Measured properties

LiNbO3 (R-3, hexagonal axes, Z = 6, powder, Powder X-ray Rietveld refinement) | lab-measured | cell volume 337.7 Å³